Computed values

compound, space group, functional, b-axis lattice constant [angstrom], length of lattice vector c [angstrom], experiment
Pd2Ga, "Pnma, No. 62", DFT-PBEsol, 4.045, 7.778, "a = 5.483, b = 4.056, c = 7.786 Å (295 K, diffraction, on the paper's own axes)"